crystal & symmetry & system & observed & method & remark & result \\
\hline
Cr3GeO6 & R-3 & - & - & r2SCAN+U & - & magnetization M 0.0 μB per atom \\
orthorhombic CaPd$_3$ & Pnma, orthorhombic & no spin & - & DFT-r2SCAN & - & density 8.23 g/cm³; atomisation energy per atom 4.05 eV/atom; N(E$_F$) 0.42 per eV per atom \\
trigonal MgS (magnesium monosulfide) & P3m1, trigonal & - & - & DFT-HSE06 & - & calculated direct band gap 4.16 eV \\
KBrCl2 & Pbca & - & - & DFT-r2SCAN & - & r2SCAN electronic dielectric constant 3.08 \\
orthorhombic FeAl$_2$BO$_6$ & Pmn2$_1$, orthorhombic & - & - & r2SCAN+U & - & enthalpy of formation -2.7 eV/atom \\
cubic RbNa$_3$Br$_4$ & Pm$\bar{3}$m, cubic & - & - & DFT-PBEsol & - & electron effective mass 0.34 m0 \\
WTaAl2 & P4/mmm & - & - & DFT-r2SCAN & - & lowest optical phonon frequency at Γ (imaginary shown as negative) 80.21 1/cm \\
tetragonal Ta$_2$Se & P4/nmm, tetragonal & - & volume 18.67 Å³/atom (diffraction) & r2SCAN+rVV10 & - & V/N 19 Å³ per atom \\
tetragonal Sr$_4$CaAu$_2$O$_8$ & I4/mmm, tetragonal & - & - & DFT-HSE06 & - & magnetization M 0.0 μB per atom \\
NiAs-type titanium(II) telluride & - & - & - & r2SCAN+rVV10 & the magnetic order is undecided & magnetization 0.02 T; unsigned degree of spin polarisation at E$_F$ 5 %; energy of the lowest non-ferromagnetic order relative to the ferromagnetic state 0.0 meV per magnetic atom \\
rhombohedral K$_4$ZnAs$_2$ & R$\bar{3}$m, rhombohedral & at 1.5 GPa & - & TASK & - & calculated minimum direct energy gap 2.908 eV \\
rhombohedral WVC$_2$ & R3m, rhombohedral & - & - & DFT-r2SCAN & - & enthalpy of formation 0.2 eV/atom \\